Calculations on fluorine replacing sulfur in CsKZrS3 in C2/c, No. 15 (site 4e at 0 0.79 0.25, in the growth that favours it most) with r2SCAN+rVV10 with HSE06 band edges (remark: further charges may be stable) yield a midgap formation energy of -0.28 eV.
With r2SCAN meta-GGA, we obtain for stannite Cu2ZnGeS4 in I-42m an rms atomic displacement of copper per Cartesian direction at 0 K of 0.052 Å, an rms atomic displacement of zinc per Cartesian direction at 0 K of 0.048 Å, an rms atomic displacement of germanium per Cartesian direction at 0 K of 0.040 Å and an rms atomic displacement of sulfur per Cartesian direction at 0 K of 0.049 Å.
Calculations on half-Heusler YPtSb with HSE06 hybrid DFT yield a computed band gap of 0.87 eV. Experiment gives it a band gap of 0.16 eV (high-temperature resistivity).
Calculations on K2CN2 in C2/m, No. 12 with r2SCAN meta-GGA yield a high-frequency dielectric constant of 2.62, an ionic dielectric constant of 3.77, a refractive index n of 1.62, a Δn of 0.265, a below-bandgap Fresnel reflectance of 0.056 and an optical polarizability of 7.50 Å³ per formula unit.
With DFT (PBEsol), we obtain for NbWB4 in R-3m, No. 166 (2 + 2 superlattice) a V/N of 9.4 Å³ per atom.
With r2SCAN with HSE06 band edges, we obtain for fluorine replacing oxygen in zircon-type HfSiO4 a (+/-) charge transition level above the VBM of 5.39 eV and a (+/-) charge transition level below the CBM of 1.85 eV.
With r2SCAN+rVV10 with HSE06 band edges, we obtain for an antimony vacancy in Ba4TiSb4 in P42/nmc, No. 137 a (2+/+) charge transition level above the VBM of 0.51 eV, a (2+/+) charge transition level below the CBM of 0.58 eV, a (+/0) charge transition level above the VBM of 0.97 eV and a (+/0) charge transition level below the CBM of 0.11 eV.
With r2SCAN meta-GGA, we obtain for La6ZnIn5 in Cmmm, No. 65 an intensity reflection coefficient at 450 nm of 57 %, an intensity reflection coefficient at 550 nm of 61 %, an intensity reflection coefficient at 633 nm of 56 % and an intensity reflection coefficient at 650 nm of 56 %.
With r2SCAN+U, we obtain for NaCeMo2O8 in I-4, No. 82 a V/N of 13.6 Å³ per atom.
Calculations on SrRh2Ga3 in P6/mmm, No. 191 with r2SCAN meta-GGA yield a small-sphere absorption in water over the 400–700 nm range of 20 μm²/μm³ and a small-sphere absorption in water over the 700–1350 nm range of 9.1 μm²/μm³.
Calculations on TiNbMoMn in F-43m with r2SCAN meta-GGA yield a 3d-projected electron count per Mn site in the occupied bands of 5.7 and an occupied Mn 3d band center relative to the Fermi level of -2.37 eV.
With r2SCAN meta-GGA, we obtain for RbHoO2 in R-3m, No. 166 (remark: 4f moments left out) a magnetization M of 0.00 μ_B/atom.
With HSE06 hybrid DFT, we obtain for Mg2WMoN4 in Pbcm, No. 57 a computed band gap of 1.39 eV.
With r2SCAN meta-GGA, we obtain for a (001)-oriented La3FeO7 surface in Cmcm, No. 63 (terminated by half a plane of LaFe over 2 O) a direction-averaged surface stress (tensile positive) of -1.2 N/m.
Calculations on Ni5Ir4Ga4 in I4/m, No. 87 with r2SCAN meta-GGA yield a net spin magnetisation including spin-orbit coupling of 1.89 μB per formula unit.
Calculations on a (211)-oriented β-W-type Nb3In surface with r2SCAN meta-GGA yield a work function φ of 4.01 eV.